Task: estimate the r2SCAN result for RbGe3TaO9 [P-6c2].
Answer: field gradient Vzz (Rb) 4.51 ×10²¹ V/m², field gradient's asymmetry (Rb) 0.00, quadrupole coupling size (Rb) 14.6 MHz, highest NQR line (Rb) 7.28 MHz, field gradient Vzz (Ge) 5.15 ×10²¹ V/m² and field gradient's asymmetry (Ge) 0.36

Q: What does r2SCAN + SOC give for electrons in pyrite-type PtBi2 [Pa-3] (remark: The undoped crystal's own electrons and holes change the coefficient by 10 μV/K or more up to 10²¹ per cm³ at 300 K, up to 10²¹ at 600 K and up to 10²¹ at 900 K, and the second set's often at heavier doping and lower temperature too. Those values, of which some even have their sign reversed, hang on the overlap, and on giving electrons and holes the same relaxation time. HSE06 gives these bands no gap)?
A: The Seebeck coefficient at 900 K (doping 1e+18 per cm³) is 3 μV/K, the Seebeck coefficient at 900 K (doping 1e+19 per cm³) is 3 μV/K, the Seebeck coefficient at 900 K (doping 1e+20 per cm³) is -1 μV/K and the Seebeck coefficient at 900 K (doping 1e+21 per cm³) is -34 μV/K.

Experiment gives NaLaMgWO6 (C2/m) a volume of 12.05 Å³/atom (diffraction).
Task: estimate the r2SCAN result for double perovskite NaLaMgWO6 [C2/m].
Answer: volume 12.0 Å³ per atom

Experiment gives V3Sn (Pm-3n) a band gap of 0 eV (a metal, no gap).
Q: What does r2SCAN+SOC give for V3Sn [P4/mmm]?
A: The calculated band gap is 0.00 eV.

Q: What does r2SCAN+rVV10 give for Sr2GaSnBi [Pmmn]?
A: The colour CIELAB (L*) is 72, the colour CIELAB (a*) is -1, the colour CIELAB (b*) is 6 and the colour CIELAB (C*) is 6.

Q: What does r2SCAN+rVV10 give for Y4AuTe3 [Cmmm]?
A: The formation energy is -1.41 eV per atom.

Q: What does r2SCAN give for Sc4NiPt2Zn [R-3m]?
A: The bulk modulus is 125 GPa.

Task: estimate the r2SCAN result for Os on CdTe(110).
Answer: interface energy 2.51 J/m²

Q: What does r2SCAN give for Ta5N6 [P6_3/mcm] (evaluated at temperature T = 600 K)?
A: The cubic forces at classical thermal displacements percent of harmonic is 18, the four phonon percent of heat carrying phonons scattering is 18 and the tunnelling percent of conductivity is 8.

Q: What does r2SCAN give for Ca3Ag(CO3)4 [C2]?
A: The volume is 12.6 Å³ per atom.

Task: estimate the r2SCAN result for Ga2Al2B2AsP5 [C2].
Answer: hole mass (harmonic mean over directions) 0.276 m_e and energy of mixing from GaAlBP3 and GaAlBAs3 in the Imm2 structure 11.04 meV/atom

Task: estimate the r2SCAN+U+rVV10 result for NiRe2O8·4H2O [P-1].
Answer: site moments (Ni) 1.73 μB

Q: What does r2SCAN give for Ag2Si2O5 [Pbcn]?
A: The hole mass (along b) is 2.5 m_e, the hole mass (along a) is 4.1 m_e and the hole mass (along c) is 6.2 m_e.

Q: What does r2SCAN give for BaIn2Al2 [C2/m] (spin polarisation off)?
A: The volume is 26.8 Å³ per atom.

Task: estimate the HSE06 result for a neutral vanadium monovacancy (site 1 of 2) in V4AuCuC2 [P-6m2] (supercell size: 32 atoms).
Answer: density of states within about 0.4 eV of the Fermi level 0.511 states/eV per atom

Task: estimate the RPA@r2SCAN result for CaYS2 [P4/mmm].
Answer: formation energy -2.37 eV per atom